{"formula": "PdSr3As4", "sg": "Immm", "case": "-1.2% biaxial strain parallel to (001)", "xc": "SOGGA", "average DOS within approximately ±0.2 eV of the Fermi level [states/eV per atom]": 0.308, "strain-induced change in total energy [meV atom⁻¹]": 2.189, "⟨σ_∥⟩ (tension positive) [GPa]": -1.065}
{"formula": "titanium-magnesium-zirconium-nitrogen glass (30 at.% Ti, 28 at.% Mg, 23 at.% Zr and 19 at.% N)", "xc": "DFT (r2SCAN)", "remark": "a learned potential made the glass; some cells are partly ordered", "300 K resistivity by the Kubo-Greenwood (KG) method [μΩ-cm]": 224}
{"formula": "GaScMgO4", "sg": "Imma", "case": "scandium vacancy (V_Sc), in the growth limit that most favours this defect", "xc": "r²SCAN with HSE06 band edges", "formation energy with the Fermi level at midgap [eV]": 3.37}
{"formula": "Ba5Bi2OSe", "sg": "P4/mmm", "xc": "r²SCAN+rVV10", "Pugh ratio (K/G)": 1.70, "speed of longitudinal sound waves [km/s]": 3.32, "transverse sound velocity [km/s]": 1.91, "average sound velocity [km/s]": 2.12, "Debye temp. [K]": 189, "minimum lattice thermal conductivity [W m⁻¹ K⁻¹]": 0.36}
{"formula": "MnHgCu3SbO6", "sg": "C2", "xc": "r²SCANh", "computed E_g (direct) [eV]": 1.11, "density ρ [g/cm³]": 6.77, "decomposition energy (negative if stable) [meV atom⁻¹]": 115}
{"formula": "WPO5", "sg": "C2/c", "case": "chlorine substitutional on oxygen (Cl_O) (site 2 of 3), 1 in every 20 substituted", "xc": "WC", "remark": "doubtful: it includes the strain energy of another functional's geometry", "ΔE_sub [eV]": 3.31}
{"formula": "PtY4Te2Se", "sg": "P2/m", "xc": "r²SCAN+rVV10", "volume [Å³ per atom]": 26.9}
{"formula": "CaMgSb", "sg": "I4/mmm", "xc": "hybrid DFT (HSE06)", "ΔH_f [eV/atom]": -0.82}
{"formula": "Bi2S3 (bismuth sulfide)", "sg": "P-1", "case": "titanium substitutional on bismuth (Ti_Bi) (site 2 of 3), 1 in every 12 substituted", "xc": "OFR2", "net spin magnetisation per cell [μB]": 1, "largest single-site spin moment (m_max) [μB]": 0.823}
{"formula": "HgCdZn2S3Se", "sg": "Pm", "case": "+2.4% biaxial (001) strain at constant perpendicular cell length", "xc": "PET-OMAD-S (machine-learned potential)", "lowest zone-centre optic mode frequency (negative when imaginary) [cm^-1]": 31.91}
{"formula": "ZnAu4Ac2Si3", "sg": "P-4m2", "xc": "DFT (r2SCAN)", "mean ε2 over 800–2500 nm (interband only, no Drude term)": 28}
{"formula": "BaCoTe3", "sg": "Pnma", "xc": "DFT (r2SCAN)", "density ρ [g/cm³]": 6.50, "cohesive energy per atom [eV/atom]": 3.50, "electronic density of states at the Fermi level N(E_F) [per eV per atom]": 0.452}
{"formula": "La2Pt3CuAs4", "sg": "P-4m2", "xc": "DFT (r2SCAN)", "maximum ρλ over the transport axes [×10⁻¹⁶ Ω m²]": 53.7}
{"formula": "ZrMgLa2O6", "sg": "R-3", "xc": "DFT (r2SCAN)", "electron DOS effective mass [m_0]": 6.5, "effective density of states in the conduction band at 300 K [cm⁻³]": 4.2e+20, "energy of the next conduction band above the lowest one [eV]": 0.12, "m_h* [m_0]": 1.9, "density-of-states mass m_d* for holes [m_0]": 2.1, "N_v at 300 K [cm⁻³]": 7.8e+19}
{"formula": "γ-silicon nitride", "case": "+3% biaxial strain parallel to (111)", "xc": "hybrid DFT (HSE06)", "computed minimum direct energy gap [eV]": 3.995, "50th-percentile optical transition energy [eV]": 11.59, "strain-induced change in total energy [meV atom⁻¹]": 37.49, "⟨σ_∥⟩ (tension positive) [GPa]": 23.33, "lab value": "unstrained Si3N4 (cubic spinel, Fd-3m): band gap 4.8 eV (powder, soft X-ray absorption and emission spectroscopy)"}
{"formula": "NiCoGe", "sg": "Pnma", "xc": "DFT (r2SCAN)", "mean Bader effective charge Q_B of Co [e]": -0.03, "mean Bader effective charge Q_B of Ni [e]": -0.06, "mean Bader effective charge Q_B of Ge [e]": 0.08}
{"formula": "Sc2TiN", "sg": "Immm", "case": "on the lattice of Sc2ZrN", "xc": "PBEsol+DMFT", "largest persistent d-electron local moment in the paramagnet [μB]": 0.287, "highest instantaneous on-site magnetic moment of the d electrons [μB]": 1.632, "quasiparticle mass renormalisation": 1.165}
{"formula": "Sn2Ru", "sg": "I4/mcm", "xc": "r²SCAN, from the optical spectrum", "Drude plasma frequency [eV]": 5.53}
{"formula": "VOCl3", "sg": "Pnma", "xc": "r²SCAN+rVV10", "conduction-band effective mass along b [m_0]": 8.1, "electron m* (∥ a) [m_0]": 23, "electron effective mass along c [m_0]": 36}
{"formula": "Ta2LaKO7", "sg": "Amm2", "xc": "DFT (r2SCAN)", "ΔH_f [eV/atom]": -3.20}
{"formula": "KCsH2S2", "sg": "Pm", "case": "+2% biaxial (100) strain at constant perpendicular cell length", "xc": "G0W0+BSE", "E_B of the lowest-lying direct exciton [eV]": 0.813, "lowest optically allowed excitonic transition energy [eV]": 4.891, "refractive index at 589 nm including excitonic effects": 1.726}
{"formula": "Mo2WSe6", "sg": "P-6m2", "xc": "r²SCAN+rVV10", "formation energy relative to the convex hull [meV atom⁻¹]": 9, "cohesive energy per atom [eV/atom]": 4.77, "density ρ [g/cm³]": 7.36, "formation energy with SOC [eV/atom]": -0.689}
{"formula": "Zn3P6N12Cl", "sg": "R3m", "xc": "hybrid DFT (HSE06)", "computed bandgap E_g for a single spin orientation [eV]": 5.61}
{"formula": "Cd2PbSTe2(11-20) slab", "sg": "P3m1", "case": "d_slab = 7.0 Å", "xc": "hybrid DFT (HSE06)", "computed bandgap [eV]": 2.22}